rhombohedral CNNaO (R3m, No. 160)
functional: HSE06+D3
formation energy: -1.00 eV per atom
lab value: formation enthalpy -405 kJ/mol (298.15 K, critically evaluated thermochemical data)

hexagonal CdNaP (P6_3/mmc, No. 194)
functional: DFT-r2SCAN
formation energy: -0.40 eV per atom

monoclinic FGdO3S (P2_1/m, No. 11)
functional: DFT-r2SCAN
formation energy: -2.71 eV per atom

triclinic BeGe2MgP3Sb (P1, No. 1)
functional: DFT (LDA)
remark: doubtful: it includes the strain energy of another functional's geometry
formation energy: -0.14 eV per atom

orthorhombic B2Fe5Ga2 (Cmce, No. 64)
functional: DFT-r2SCAN
formation energy: -0.12 eV per atom

orthorhombic CaCuGaSr (Amm2, No. 38)
functional: DFT-r2SCAN
formation energy: -0.27 eV per atom

LiLaZnAs2 (P3m1)
functional: DFT-r2SCAN
formation energy: -1.09 eV per atom

rhombohedral AlLa4Zn3 (R-3m, No. 166)
functional: DFT-r2SCAN
formation energy: -0.34 eV per atom